PBEsol run on InP3 (R-3m) finished: crystal density = 4.407 g/cm³, mean nearest-neighbour distance = 2.318 Å, unit-cell parameter a = 7.432 Å, unit-cell edge length c = 9.818 Å, average In-site bond length (6 nearest neighbors) = 2.752 Å; vs measured: a = 7.449, c = 9.885 Å
optB88-vdW run on CsCl-type AuMg finished: volume per atom = 18 Å3/atom; vs measured: volume 17.31 Å³/atom (diffraction)